First-principles data

Task: estimate the r2SCAN+U result for LiTiO2 (Fddd).
Answer: average Bader volume per Li atom 2.8 Å³, average Bader volume per Ti atom 7.9 Å³ and average Bader volume per O atom 12.9 Å³

Q: What does r2SCAN+rVV10 give for orthorhombic Bi<sub>3</sub>Se<sub>4</sub> (Cmmm, No. 65)?
A: The DOS at the Fermi level is 0.39 per eV per atom.

Q: What does DFT-r2SCAN give for orthorhombic SrCu<sub>2</sub>O<sub>3</sub> (Pmmn, No. 59) (uniaxially strained by -1.5% along [001]) (remark: doubtful: the result may have an error that comes from the set-up or the analysis)?
A: The lowest optical phonon frequency at Γ (imaginary shown as negative) is 126.7 cm-1.

Q: What does r2SCAN + SOC give for p-type conduction in orthorhombic Cs<sub>2</sub>Se<sub>3</sub> (Cmc2<sub>1</sub>, No. 36) (remark: The undoped crystal's own electrons and holes change the coefficient by 10 μV/K or more up to 10¹⁹ per cm³ at 900 K, and the second set's often at heavier doping and lower temperature too. Those values, of which some even have their sign reversed, hang on the gap, and on giving electrons and holes the same relaxation time. r2SCAN usually makes a gap too narrow. HSE06 gives these bands a gap of 1.63 eV)?
A: The thermopower at 600 K for a doping level of 1e+18 cm⁻³ is 741 μV/K, the thermopower at 600 K for a doping level of 1e+19 cm⁻³ is 545 μV/K, the thermopower at 600 K for a doping level of 1e+20 cm⁻³ is 347 μV/K and the thermopower at 600 K for a doping level of 1e+21 cm⁻³ is 153 μV/K.

Q: What does DFT-r2SCAN give for the point defect Cu<sub>i</sub> in non-crystalline Si<sub>4</sub>N<sub>2</sub>O<sub>5</sub> (site-mean value, electron chemical potential at the VBM, atomic chemical potential from face-centered cubic Cu) (remark: the same calculation in HSE06 failed its lab check in oxides; a learned potential made the glass)?
A: The formation energy of the +2 charge state is 1.05 eV, the formation energy of the +1 charge state is 0.35 eV, the formation energy of the 0 charge state is 3.16 eV and the formation energy of the -1 charge state is 5.34 eV.

Q: What does DFT-r2SCAN give for hexagonal Hf<sub>4</sub>InC<sub>2</sub>Bi (P-6m2, No. 187)?
A: The reflectivity (450 nm) is 47 %, the reflectivity (550 nm) is 52 %, the reflectivity (633 nm) is 52 % and the reflectivity (650 nm) is 53 %.

Q: What does DFT-r2SCAN give for orthorhombic La<sub>2</sub>AuGa (Amm2, No. 38)?
A: The G-modulus is 14.4 GPa, the Young's modulus (Y) is 39.9 GPa, the Poisson's ratio ν is 0.38, the volumetric mass density is 8.08 g/cm³, the bulk modulus of elasticity is 56.7 GPa and the universal elastic anisotropy index is 3.0.

Task: estimate the DFT-PBEsol result for trigonal HfTi<sub>3</sub>Ga<sub>2</sub>N<sub>2</sub> (P3m1, No. 156) (keeping the HfV<sub>3</sub>Ga<sub>2</sub>N<sub>2</sub> lattice).
Answer: ab-plane electron-phonon resistivity at room temperature 15.53 μΩ·cm, phonon resistivity ρ<sub>ph</sub> parallel to c at room temperature 34.03 μΩ·cm, λ<sub>ep</sub> 0.232 and mean free path of electrons at room temperature 10.25 nm

Task: estimate the r2SCAN with HSE06 band edges result for the point defect H<sub>i</sub> in orthorhombic KTaP<sub>2</sub>O<sub>6</sub>(P<sub>2</sub>O<sub>7</sub>) (P2<sub>1</sub>2<sub>1</sub>2<sub>1</sub>, No. 19) (at the allowed chemical potentials that minimize its formation energy).
Answer: formation energy in the +1 charge state with the Fermi level at the valence band maximum -2.81 eV, formation energy in the 0 charge state with the Fermi level at the valence band maximum 1.14 eV and formation energy in the -1 charge state with the Fermi level at the valence band maximum 6.33 eV

Task: estimate the DFT-r2SCAN result for monoclinic Sr<sub>3</sub>BiMnO<sub>6</sub> (P2<sub>1</sub>/c, No. 14).
Answer: Néel temperature T<sub>N</sub> 168 K, mean-field transition temperature T<sub>MF</sub> 367 K, asymptotic Curie temperature -376 K, magnon energy bandwidth 52 meV, maximum magnon velocity v<sub>max</sub> 22 km s⁻¹ and lowest spin-wave speed c<sub>min</sub> 0.60 km s⁻¹

Q: What does DFT-r2SCAN give for monoclinic Ba<sub>4</sub>Rh<sub>3</sub>O<sub>10</sub> (P2<sub>1</sub>/c, No. 14)?
A: The number of 5p electrons per barium atom in filled states is 5.9, the occupied Ba 5p band center relative to the Fermi level is -11.79 eV, the number of 4d electrons per rhodium atom in filled states is 7.0, the occupied Rh 4d band center relative to the Fermi level is -3.64 eV, the number of 2p electrons per oxygen atom in filled states is 5.0 and the occupied O 2p band center relative to the Fermi level is -3.34 eV.

Experimentally, BaTe2O6 (Cmcm) has a bulk modulus of 88 GPa (synchrotron X-ray diffraction in a diamond-anvil cell).
Q: What does DFT-r2SCAN give for BaTe2O6 (Cmcm)?
A: The bulk modulus K is 87 GPa.

Task: estimate the DFT-r2SCAN result for orthorhombic Y<sub>3</sub>RuB<sub>7</sub> (Cmcm, No. 63) (remark: metallic, and in good metals electrons carry most of the heat).
Answer: K/G 1.17, v<sub>l</sub> 8.15 km s⁻¹, shear sound velocity 5.15 km s⁻¹, Debye velocity 5.67 km s⁻¹, Debye characteristic temperature 742 K and minimum lattice thermal conductivity κ<sub>min</sub> 2.0 W/m-K

Q: What does HSE06+BSE give for cubic Cs<sub>2</sub>PdH<sub>6</sub> (Fm-3m, No. 225) (keeping the Rb<sub>2</sub>PdH<sub>6</sub> lattice)?
A: The index of refraction n at a wavelength of 589 nm accounting for electron-hole attraction is 2.013.

Q: What does r2SCAN+rVV10 with HSE06 band edges give for the point defect Se<sub>Te</sub> in orthorhombic Cs<sub>2</sub>Te<sub>2</sub> (Pbam, No. 55)?
A: The number of unpaired spins in charge state 0 is 0.00, the number of unpaired spins in charge state -1 is 1 and the number of unpaired spins in charge state -2 is 0.00.

Task: estimate the DFT-r2SCAN result for the (001) surface of monoclinic barium bismuth oxyborate (BaBiBO<sub>4</sub>) (C2/m, No. 12) (film 12.8 angstroms in thickness).
Answer: surface formation energy 0.26 J m⁻²